Simulation summary

Task: estimate the r2SCAN meta-GGA result for tetragonal Sc6NiRu (I4/mmm, tetragonal).
Answer: mean interband ε2 from 800 to 2500 nm 33

Task: estimate the r2SCAN meta-GGA result for trigonal YCu2AgP2 (P-3m1, trigonal).
Answer: bulk modulus 101 GPa

Task: estimate the r2SCAN+U result for tetragonal CrRhTaO6 (P4_2nm, tetragonal).
Answer: energy of formation -2.23 eV per atom

Task: estimate the r2SCAN meta-GGA result for Eu3GaO6 (Cmc21) (at 600 K).
Answer: lattice thermal conductivity within one 100 nm grain (a) 2.0 W/(m K), lattice thermal conductivity within one 100 nm grain (b) 1.8 W/(m K) and lattice thermal conductivity within one 100 nm grain (c) 2.5 W/(m K)

Q: What does r2SCAN+rVV10 give for WN(0001) [P-6m2]/Lu2WO6(001) [P2/c]?
A: The shortest distance across is 1.83 Å and the interface dipole is 1.27 eV.

Task: estimate the r2SCAN meta-GGA result for tetragonal Sr2PtAu (P4/mmm, tetragonal).
Answer: resistivity times mean free path along worst axis 17.5 ×10⁻¹⁶ Ω m²

Q: What does PET-OMat-S (machine-learned potential) give for KTlI2 (R3m)?
A: The volume is 46.3 Å³ per atom.

Task: estimate the r2SCAN meta-GGA result for tetragonal Cu4TiTe4 (I-42m, tetragonal).
Answer: lowest optical phonon at the zone centre (negative if imaginary) 63.63 cm⁻¹, mean electronic relative permittivity 11.86 and long-wavelength refractive index (mean over directions) 3.444

Q: What does r2SCAN+rVV10 give for Cs2MgTe2 (Ibam)?
A: The bulk modulus is 17 GPa.

Task: estimate the r2SCAN meta-GGA result for tetragonal AuIn3As2Te2 (P-4m2, tetragonal) (under an applied pressure of 2 GPa).
Answer: lowest optical phonon at the zone centre (negative if imaginary) 11.53 cm⁻¹

Task: estimate the r2SCAN meta-GGA result for orthorhombic Rb2BeSiO4 (Fddd, orthorhombic).
Answer: field gradient Vzz (Rb) 4.17 ×10²¹ V/m², field gradient's asymmetry (Rb) 0.26, quadrupole coupling size (Rb) 13.4 MHz, highest NQR line (Rb) 6.80 MHz, field gradient Vzz (Be) 0.047 ×10²¹ V/m² and field gradient's asymmetry (Be) 0.05

Q: What does r2SCAN meta-GGA give for triclinic EuSi2O2N2 (P1, triclinic)?
A: The distance to the next valence band of its spin is 0.00 eV.

Q: What does r2SCAN meta-GGA give for CaBi2O6 (P42/mnm) (at 600 K)?
A: The lattice thermal conductivity within one 100 nm grain (a) is 3.2 W/(m K), the lattice thermal conductivity within one 100 nm grain (b) is 3.2 W/(m K) and the lattice thermal conductivity within one 100 nm grain (c) is 2.6 W/(m K).

Task: estimate the r2SCAN+rVV10 result for Ge0.28Sb0.14Te0.34Se0.24 glass (remark: a learned potential made the glass).
Answer: electronic dielectric constant 14.4 and static dielectric constant 31.1

Q: What does r2SCAN+rVV10 give for orthorhombic K2HfSe3 (Cmcm, orthorhombic)?
A: The volume is 31.4 Å³ per atom.

Task: estimate the GW (G0W0@PBEsol) result for a 2D sheet of ilmenite-type SnTiO3 (2 layers thick).
Answer: calculated smallest direct gap 3.817 eV

Q: What does r2SCAN with spin–orbit coupling give for holes in RbPrS2 (R-3m)?
A: The Seebeck coefficient at 900 K (doping 1e+18 per cm³) is 773 μV/K, the Seebeck coefficient at 900 K (doping 1e+19 per cm³) is 575 μV/K, the Seebeck coefficient at 900 K (doping 1e+20 per cm³) is 381 μV/K and the Seebeck coefficient at 900 K (doping 1e+21 per cm³) is 212 μV/K.

Q: What does r2SCAN meta-GGA give for Mn2FePt9 (P4/mmm)?
A: The states at Fermi level with spin-orbit coupling is 0.67 per eV per atom and the cohesive energy with spin-orbit coupling is 5.21 eV/atom.

Q: What does r2SCAN+rVV10 give for orthorhombic KCuPuSe3 (Cmcm, orthorhombic)?
A: The quadrupole coupling size (Cu) is 1.49 MHz and the highest NQR line (Cu) is 0.859 MHz.

Q: What does r2SCAN meta-GGA give for monoclinic Sm2OS2 (P2_1/c, monoclinic) (calculated at 300 K)?
A: The frequency below which heat is carried in 100 nm grains (50%) is 56 cm-1 and the frequency below which heat is carried in 100 nm grains (90%) is 159 cm-1.

Q: What does r2SCAN+rVV10 give for Ba8PdO2 (C2/m)?
A: The magnetisation is 0.014 T and the spin polarisation at Fermi level is -9 %.

Q: What does r2SCAN meta-GGA give for SrIn2Sn2 (R-3m)?
A: The nearest neighbours (Sn–Sn) is 2.88 Å, the nearest neighbours (In–Sn) is 3.04 Å and the nearest neighbours (Sr–Sn) is 3.48 Å.

Q: What does HSE06 hybrid DFT give for a F dopant on an O site in orthorhombic Sb2O3 (Pccn, orthorhombic) (4c position, (x, y, z) = (0.25, 0.25, 0.02))?
A: The transition level above valence band (+1/-1) is 2.58 eV and the transition level below conduction band (+1/-1) is 0.62 eV.

Measurements on ZnGeN2 (Pna21) find a volume of 11.40 Å³/atom (diffraction).
Task: estimate the r2SCAN meta-GGA result for ZnGeN2 (R3m).
Answer: volume 11.6 Å³ per atom